Q: What does GGA-PBEsol give for Zn4O3S in I-42m, No. 121 (remark: doubtful)?
A: The static dielectric constant is 11.

Task: estimate the GGA-PBEsol result for KHgTe in C2/m (remark: doubtful).
Answer: static dielectric constant 19

Task: estimate the r²SCAN and r²SCAN+rVV10 result for GaGeSe in R-3m, No. 166.
Answer: static dielectric constant 11

Q: What does r²SCAN give for Na2RaSnSe4 in I-42m, No. 121?
A: The static dielectric constant is 10.

Task: estimate the GGA-PBEsol result for CsPdO6I in P312, No. 149.
Answer: static dielectric constant 8

Q: What does r²SCAN and r²SCAN+rVV10 give for Li3(TeO3)(OH) in P21/m, No. 11?
A: The static dielectric constant is 6.

Q: What does HSE give for TiO2 (titanium dioxide) in P321, No. 150?
A: The static dielectric constant is 127.
When TiO2 (rutile, P42/mnm) is measured, the static permittivity is 100 (ceramic).

Q: What does r²SCAN+U and HSE06 give for BaCo2(PO4)2 in P21/c, No. 14?
A: The static dielectric constant is 8.

Task: estimate the r²SCAN result for PbCd3Se2S2 in C2, No. 5.
Answer: static dielectric constant 11

Task: estimate the BLYP result for LiTiRhPb in F-43m, No. 216 (in the unit cell of LiZrRhPb) (remark: doubtful).
Answer: static dielectric constant 56

Task: estimate the r²SCAN result for TlAlMo2O8 in P-3m1.
Answer: static dielectric constant 9

Task: estimate the r²SCAN0 result for CsYHf2O6 in P-4, No. 81.
Answer: static dielectric constant 12

Task: estimate the r²SCAN result for LaCuSnS3 in P21/m (-2% biaxial strain in the (001) plane) (remark: doubtful: it relaxed to a cell whose proportions differ from the given one's by over 8%).
Answer: static dielectric constant 17

Q: What does r²SCAN and r²SCAN+rVV10 give for orthorhombic cesium calcium iodide?
A: The static dielectric constant is 7.

Task: estimate the r²SCAN+rVV10 and PBEsol+U result for BiMnSe2I in C2/m.
Answer: static dielectric constant 31

Q: What does r²SCAN give for BaO (barium oxide) in P63mc, No. 186 (remark: doubtful: two programs disagree under PBEsol)?
A: The static dielectric constant is 17.
As measured, BaO (Fm-3m) has a static permittivity of 34 (dielectric measurement up to radio frequencies).

Task: estimate the r²SCAN0 result for La2W3O12 (lanthanum(III) tungstate) in P-421m, No. 113.
Answer: static dielectric constant 7

Task: estimate the r²SCAN+U and HSE06 result for MnTaMoO6 in P42nm, No. 102.
Answer: static dielectric constant 60

Q: What does GGA-PBEsol give for Ba2Ga2Al2Se5S3 in P1?
A: The static dielectric constant is 9.

Task: estimate the r²SCAN+U and HSE06 result for Cu2FeCrO4 in P-3m1.
Answer: static dielectric constant 11

Task: estimate the r²SCANh result for Cd2SnSiP4 in I-4, No. 82.
Answer: static dielectric constant 12

Q: What does r²SCAN+D4 give for GaAl3P3As in Pmm2, No. 25?
A: The static dielectric constant is 10.

Q: What does r²SCAN give for CaMg5S6 in C2/m, No. 12?
A: The static dielectric constant is 15.